Computed values

ordered In₀.₈Ga₀.₂Sb (space group R3̄m) was studied in r²SCAN, where its lattice constant a equals 4.261 Å, its lattice constant c equals 52.09 Å, its density equals 6.921 g/cm³, its mean distance to the nearest neighbour equals 2.987 Å, its shortest distance from Sb to its first shell of neighbours equals 2.896 Å and its longest distance from Sb to its first shell of neighbours equals 3.068 Å.

Within r²SCAN, Zr5Fe4Rh (space group P4/mmm) is found to have a lattice constant a of 3.226 Å, a lattice constant c of 16.18 Å, a density of 7.717 g/cm³, a mean distance to the nearest neighbour of 2.778 Å and a shortest distance between two atoms of 2.739 Å.

Within r²SCAN, HfNb2Si2C5 (space group R3m) is found to have a lattice constant a of 3.289 Å, a lattice constant c of 41.67 Å, a density of 6.134 g/cm³ and a mean distance to the nearest neighbour of 1.975 Å.

the Co-Ag-Ni-Cu compound CoAg₂Ni₆Cu₆ (space group Fmm2) was studied in GGA-PBEsol, where its lattice constant a equals 3.622 Å, its lattice constant b equals 10.88 Å, its lattice constant c equals 17.68 Å, its density equals 9.613 g/cm³, its mean distance to the nearest neighbour equals 2.459 Å and its shortest distance from Ag to its first shell of neighbours equals 2.529 Å.

SeOF2 (space group P1) was studied in rVV10 (remark: doubtful), where its lattice constant a equals 3.761 Å.

Within r²SCAN, LaCrO3 (space group R-3c) is found to have a lattice constant a of 5.534 Å, a lattice constant c of 13.28 Å, a density of 6.756 g/cm³ and a mean distance to the nearest neighbour of 2.064 Å. When LaCrO3 (R-3c) is measured, a = 5.53, c = 13.354 Å (diffraction). When LaCrO3 (perovskite, Pnma) is measured, the density is 6.74 g/cm³.

Within HSE, Cu2CdSiS4 (space group Pmn21) is found to have a lattice constant a of 7.641 Å, a lattice constant b of 6.509 Å, a lattice constant c of 6.270 Å, a density of 4.216 g/cm³, a mean distance to the nearest neighbour of 2.235 Å and a mean distance from Si to its 4 nearest neighbours of 2.139 Å. Experiment gives it a = 7.6, b = 6.48, c = 6.25 Å (diffraction, on the paper's own axes) and a density of 4.27 g/cm³ (orthorhombic, X-ray density).

Sb at the Cd position (site 5 of 5) in ZnCd₅Se₅Te (space group Pmm2) (substitution level 1/10) was studied in r²SCAN, where its lattice constant a equals 4.305 Å, its lattice constant b equals 4.359 Å, its lattice constant c equals 18.78 Å, its mean distance from the doped site to its 4 nearest neighbours equals 2.880 Å and its change in volume per atom equals 2.058 %.